Computed values

DFT (r2SCAN) run on Nb12VAl3 in Pmmm finished: Curie temperature = 110 K, mean-field critical temperature = 175 K, θ_CW = 175 K, spin-wave bandwidth = 201 meV
r2SCAN+U run on barium chromate(V) in C2 finished: Curie temperature = 15 K, mean-field critical temperature = 22 K, θ_CW = 22 K, spin-wave bandwidth = 20 meV, spin-wave stiffness = 42 meV Å², magnetic exchange stiffness (A_ex) = 0.16 pJ/m [experimental value: Ba3Cr2O8 (R-3m): Curie-Weiss temperature -6.6 K (by magnetic susceptibility, on a polycrystal)]
DFT (r2SCAN) run on BaSr3Ni in Pm-3m finished: Curie temperature = 102 K, mean-field critical temperature = 121 K, θ_CW = 121 K, spin-wave bandwidth = 211 meV
r2SCAN+U run on KCuAsO4 in I-4 finished: Curie temperature = 7.3 K, mean-field critical temperature = 9.5 K, θ_CW = 9.5 K, spin-wave bandwidth = 9.9 meV, spin-wave stiffness = 23 meV Å², magnetic exchange stiffness (A_ex) = 0.08 pJ/m
DFT (r2SCAN) run on Ra2GdNbO6 in Fm-3m finished: Curie temperature = 0.87 K, mean-field critical temperature = 1.1 K, θ_CW = 1.1 K, spin-wave bandwidth = 0.12 meV, spin-wave stiffness = 0.47 meV Å², magnetic exchange stiffness (A_ex) = 0.01 pJ/m
DFT (r2SCAN) run on SrAgZn2F8 in I-4 finished: Curie temperature = 1.1 K, mean-field critical temperature = 1.3 K, θ_CW = 1.3 K, spin-wave bandwidth = 1.0 meV, spin-wave stiffness = 5.7 meV Å², magnetic exchange stiffness (A_ex) = 0.01 pJ/m